cryolite-type Na3TiF6 by r2SCAN+U shifted to the HSE06 gap -> long-wavelength limit of the optical refractive index n∞ 1.41, clamped-ion dielectric permittivity ε(∞) 2.00, n at 589 nm 1.42, optical birefringence (λ → ∞) 0.010, birefringence (λ = 589 nm) 0.011, Abbe number Vd 75; vs experiment: refractive index = 1.382 (powder, at 589 nm, least principal value, optical microscopy)
Fr2Pu2O7 in #12 by r2SCAN shifted to the HSE06 gap -> long-wavelength limit of the optical refractive index n∞ 2.07, clamped-ion dielectric permittivity ε(∞) 4.26, n at 589 nm 2.32, optical birefringence (λ → ∞) 0.115, birefringence (λ = 589 nm) 0.406, photon energy hν at the 1 per micron onset of direct absorption 2.32 eV